1. Pm-3m Pd3Sn(100) on Pm-3m TbHg(100): r2SCAN+rVV10 work of separation 4.20 J m-2, shortest nearest-neighbour distance across the interface 2.64 angstrom, work function of Pd3Sn minus that of TbHg 1.64 eV
2. ZnSeF [C2]: DFT (r2SCAN) lowest zone-center optical phonon frequency (negative if imaginary) 66.45 cm-1
3. gallium nitride GaN, +3% (10-10) biaxial strain, out-of-plane dimension fixed: Tersoff (force field) lowest zone-center optical phonon frequency (negative if imaginary) 155.4 cm-1
4. rubidium scandium fluoride RbScF4 [Cmcm]: hybrid DFT (HSE06) calculated E_g (direct) 8.58 eV, calculated E_g^SOC 8.53 eV
5. cadmium zinc selenide Cd3Zn2Se5 [Imm2]: SevenNet-0+D3(BJ) (machine-learned potential) formation enthalpy -0.6 eV per atom
6. strontium calcium tungsten oxide SrCa2WO6 [R3]: DFT (r2SCAN) average second-order on-site IFC of Sr atoms 145 N/m, average second-order on-site IFC of Ca atoms 139 N/m, average second-order on-site IFC of W atoms 601 N/m, average second-order on-site IFC of O atoms 195 N/m
7. scandium hafnium technetium oxide ScHf4Tc3O [P4/mmm]: DFT (r2SCAN) formation enthalpy -1.0 eV per atom
8. La3CuSiS7 [P63], Al on Si's site: r2SCAN with HSE06 band edges (remark: further charges may be stable) (0/-) CTL above the VBM 0.45 eV, (0/-) CTL below the CBM 2.22 eV
9. V-Mn-Ni-Pt compound VMnNiPt [Pmmm]: DFT (r2SCAN) calculated energy gap 0.0 eV
10. Pm-3m ScAl3(100) on I4mm BaSrTi2O6(110) [perovskite (100)]: r2SCAN+rVV10 (remark: this method failed a lab check: work of separation) work of separation 2.53 J m-2
11. TaWOx glass (Ta:W = 84:16): r2SCAN+rVV10 (remark: a learned potential made the glass) density 6.882 g/cm³, modulus of elasticity 74.298 GPa, average cation coordination number 5.503, mean bond length ⟨d⟩ 1.935 angstrom, formation energy E_f -2.873 eV per atom
12. Lu(NO3)(OH)2 [P2_1]: r2SCAN+rVV10 number of electrons in occupied 1s states per H atom 0.3, occupied H 1s band center relative to the valence band maximum -5.21 eV, number of electrons in occupied 2p states per O atom 4.7, occupied O 2p band center relative to the valence band maximum -2.73 eV
13. Cu–Nb glass (72 at.% Cu and 28 at.% Nb): DFT (r2SCAN) (remark: a learned potential made the glass; the alloy has partly unmixed) specific electrical resistance at 300 K (Kubo-Greenwood) 127 μΩ cm
14. LiCuSb [F-43m], (110) surface: DFT (r2SCAN) surface energy 0.8 J m-2
15. Rh4Si3As [Pm]: DFT (r2SCAN) calculated energy gap 0.0 eV
16. Ba2MgIn7 [P-4m2]: DFT (r2SCAN) modulus of the magnesium nuclear quadrupole coupling e²Qq/h 5.96 MHz, highest ν_NQR(Mg) 1.79 MHz
17. Zn3Te2Se [Cc]: DFT (r2SCAN) Kurtz–Perry effective second-harmonic generation coefficient d_KP 34.9 pm/V, maximum SHG coefficient d for parallel pump and harmonic polarizations 48.2 pm/V, nonlinear optical Miller delta δ_M 0.131 pm/V
18. MgPb2S2Se [I4/mmm], at a pressure of 2 GPa: DFT-PBEsol calculated energy gap 0.8 eV
19. Mg-Zr-Ir compound Mg3ZrIr4 [Im-3m]: DFT (r2SCAN) mean atoms-in-molecules (AIM) basin volume for Mg 4.9 Å³, mean atoms-in-molecules (AIM) basin volume for Zr 11.6 Å³, mean atoms-in-molecules (AIM) basin volume for Ir 24.4 Å³
20. calcium palladium phosphide Ca2Pd12P7 [P-3]: DFT (r2SCAN) Im ε_inter at ħω = 3 eV 7.7, Im ε_inter at ħω = 5 eV 6.6
21. Hf4TiS4Se6 [P3m1]: r2SCAN+rVV10 calculated smallest direct gap 0.374 eV
22. Si2O3F2 [P6mm]: DFT (r2SCAN) density 2.03 g/cm³, energy above the lowest-energy combination of other phases 27 meV/atom, atomization energy per atom 5.93 eV per atom
23. nickel palladium germanide Ni3PdGe4 [Pm]: DFT (r2SCAN) stiffness matrix element C46 -6.2 GPa
24. Sr2SeS [R-3m], electrons in the conduction band: HSE06 with spin–orbit coupling 600 K Seebeck coefficient when doped to 1e+18 carriers per cubic centimeter -580 μV/K, 600 K Seebeck coefficient when doped to 1e+19 carriers per cubic centimeter -383 μV/K, 600 K Seebeck coefficient when doped to 1e+20 carriers per cubic centimeter -194 μV/K, 600 K Seebeck coefficient when doped to 1e+21 carriers per cubic centimeter -60 μV/K
25. BSCl(100) surface [Pnma]: r2SCAN+rVV10 valence band maximum below the vacuum level 6.8 eV
26. KHgF4 [I4/mcm]: DFT (r2SCAN) Hg spin moment magnitude (with SOC) 0.33 Bohr magnetons, F spin moment magnitude (with SOC) 0.16 Bohr magnetons
27. cesium rubidium cerium iodide CsRb2CeI8 [P2/m]: r2SCAN+rVV10 electronic density of states at the Fermi level N(E_F) 0.35 per eV per atom
28. Si2Se, neutral silicon-on-selenium antisite in a sheet, 24-site supercell: DFT-PBEsol calculated HOMO-LUMO gap 0.200 eV
29. C13H17NO3SSe2 [P-1]: r2SCAN+rVV10 calculated energy gap 1.8 eV
30. Rb2MoO2F4 [Ama2], oxygen vacancy, defect formation energy minimized over growth conditions: r2SCAN with HSE06 band edges (remark: further charges may be stable) charge-state +2 formation energy (E_F at the VB maximum) -4.01 eV, charge-state +1 formation energy (E_F at the VB maximum) -2.48 eV
31. Zn-Au-Cu compound Zn2AuCu [P4/mmm]: MACE-MPA-0 (machine-learned potential) volume 15 A^3/atom [expt.: Zn2AuCu (Fm-3m): volume = 14.38 Å³/atom (diffraction)]
32. Mg2ZnTeO6 [R3]: DFT (r2SCAN) stiffness matrix element C11 271 GPa, stiffness matrix element C12 117 GPa, stiffness matrix element C13 78.2 GPa, stiffness matrix element C33 243 GPa, stiffness matrix element C44 50.3 GPa, stiffness matrix element C14 23.1 GPa